r²SCAN run on Al3Zn2Ca (space group P6/mmm, no. 191) finished: net magnetization = 0.00 μ_B/atom
GGA-PBE run on Mg2LiNTe (space group P4/mmm, no. 123) finished: density = 4.03 g cm⁻³, energy above the convex hull of competing phases = 103 meV per atom, cohesive energy (E_coh) = 3.21 eV/atom
HSE run on BeGeN2 (space group P-4m2, no. 115) finished: net magnetization = 0.00 μ_B/atom
r²SCAN run on Rh2Ga2Ba2F3 (space group P4/nmm, no. 129) finished: E_form = -2.42 eV/atom
GGA-PBEsol run on ordered Mg0.5Cd0.5Se (space group P3m1, no. 156) finished: second-order elastic constant C13 = 36.19 GPa, second-order elastic constant C33 = 75.63 GPa, second-order elastic constant C44 = 12.72 GPa, VRH Poisson's ratio = 0.367, vL (polycrystal) = 3.918 km s⁻¹, polycrystalline transverse sound velocity = 1.794 km s⁻¹
GGA-PBEsol run on altaite (PbTe) (remark: doubtful) finished: mean Gruneisen parameter ⟨γ⟩ (300 K) = 2.086; vs measured: Grüneisen parameter = 2.03 (rocksalt, X-ray diffraction)
GGA-PBE run on LiOH·2H2O (space group Pm, no. 6) finished: E_form = -1.17 eV/atom
HSE06@PBE run on MgZnO2 (space group Pmc21), +1.6% uniaxial strain along [100] finished: calculated bandgap = 3.83 eV; vs measured: MgZnO2 (alloy, P63mc): band gap = 4.5 eV (film)
Boltzmann equation in PET-OMat, on a structure that the potential relaxed and DFT didn't run on SmMgCuAs2 (space group P3m1), temperature: 300 finished: off-diagonal share of the lattice thermal conductivity at 300 K in an MLIP-based BTE calculation = 4 %, 4-phonon scattering normalised by total scattering for heat-transporting modes at 300 K (phonon Boltzmann equation, MLFF) = 7 %, Λ at κ_cum/κL = 0.5 (MLP-based phonon BTE, 300 K) = 30.1 nm
r²SCAN run on Be2Ni4H (space group P4/mmm, no. 123) finished: phonon-limited resistivity at 300 K along the most conductive direction (r2SCAN) = 6.05 micro-ohm cm, r2SCAN electrical resistivity anisotropy ratio (max/min) = 1.5, Ziman resistivity ρe-ph at T = 77 K (r²SCAN) = 0.62 micro-ohm cm, temperature coefficient of the phonon-limited resistivity at 300 K in r2SCAN = 0.466 % per K, τ_Drude (300 K, r2SCAN) = 29.9 fs, intraband plasma energy at the r2SCAN level = 4.90 eV
r²SCAN run on Hf2BSe MAX phase, wavelength: 633, thickness: 10 finished: minimum plasma frequency over polarization directions = 2.11 eV, R at 633 nm = 47 %, −Re(ε)/Im(ε) at a wavelength of 633 nm = 0.00, CIELAB lightness = 71, a* = 1, b* color value (+ yellow, − blue) = 13
Boltzmann equation in PET-MAD, on a structure that the potential relaxed and DFT didn't run on Pt3Cd2O8 (space group P63mc, no. 186), temperature: 300 finished: orientationally averaged κph at T = 300 K from the BTE with MLIP force constants = 6.54 W/(m K), κL along the highest-κL direction (BTE, MLIP, 300 K) = 8.46 W/(m K), LTC in the most thermally resistive direction at 300 K from the phonon Boltzmann equation with MLIP force constants = 2.69 W/(m K), κL anisotropy (max/min) at 300 K from the phonon BTE with an ML potential = 3.14, MLIP-BTE average κ_lat at 300 K with no isotope scattering = 6.64 W/(m K), average phonon broadening relative to mode frequency at 300 K from the BTE with a machine-learning force field = 1.2 %
r²SCAN run on Cu2SiO3 (space group Cmc21, no. 36) finished: cell volume per atom = 13.4 Å3/atom
PBE+U run on Li2CoF4 (space group C2/m) finished: calculated minimum direct energy gap = 3.77 eV
GGA-PBE run on Ir3Si (space group Pm-3m, no. 221) finished: electronic density of states near the Fermi level (within about 0.2 eV) = 0.984 states/eV per atom, Fermi velocity averaged over the Fermi surface = 2.844 10⁵ m/s, isotropic shear modulus μ (Hill approximation) = 133.3 GPa, Hill-averaged Young's modulus = 348.6 GPa, second-order elastic constant C11 = 421.8 GPa, second-order elastic constant C12 = 241.9 GPa
r2SCAN+rVV10 run on CsBO2 (space group C2, no. 5) finished: calculated bandgap = 4.01 eV